Computed values

| formula | method | HSE06 volume at room temperature including vibrational effects [Å³ per atom] | fraction of the positive contribution to thermal expansion canceled by modes with negative Grüneisen parameters at room temperature (HSE06) [%] | linear thermal expansion coefficient along the a axis at room temperature (HSE06) [ppm/K] | axial TEC (1/b)(db/dT) at room temperature from HSE06 [ppm/K] | axial TEC (1/c)(dc/dT) at room temperature from HSE06 [ppm/K] | HSE06 minimum directional coefficient of thermal expansion α$_{min}$ at room temperature [ppm/K] | experimental value |
|---|---|---|---|---|---|---|---|---|
| cristobalite-type BAsO$_4$ | first-order quasi-harmonic phonons in HSE06 (with r2SCAN's k-mesh correction) | 11.78 | 4 | 7.4 | 7.4 | -0.1 | -0.1 | volume 11.26 Å³/atom (diffraction) |